Computed values

| Compound | Space group | System | Theory | Calculated band gap [eV] | measured |
|---|---|---|---|---|---|
| strontium zinc oxide | R-3m | - | HSE06 | 3.87 | SrZnO2 (Pnma): band gap = 3.95 eV (nanostructure, optical absorption edge) |
| C₁₃H₁₃NO₂ | Cc | - | HSE06 | 4.63 | - |
| KCrAs2OSe6 | C2 | - | r2SCAN+rVV10 | 1.33 | - |
| CaAu₂AgZn₂ | P-3m1 | -1% biaxial strain in the (0001) plane | HSE06 | 0.00 | - |
| NbCuSi | P4/nmm | - | r2SCAN | 0.00 | - |
| Pd₂PtBi | P4/mmm | - | r2SCAN | 0.00 | - |
| Cu₅PdGe₅O₁₄(CO₄) | P1 | - | r2SCAN+U | 1.81 | - |
| olivine-type LiScGeO₄ | - | - | HSE06 | 5.96 | - |
| Ti₂O₂(PO₄) | C2/m | - | HSE06 | 1.93 | - |
| Sb₂SiTe₄ | R-3m | - | HSE06 | 0.39 | - |
| K₆SbF₁₂ | R-3 | - | HSE06 | 0.00 | - |
| Sr4PSe2Br | P2/m | - | HSE06 | 1.54 | - |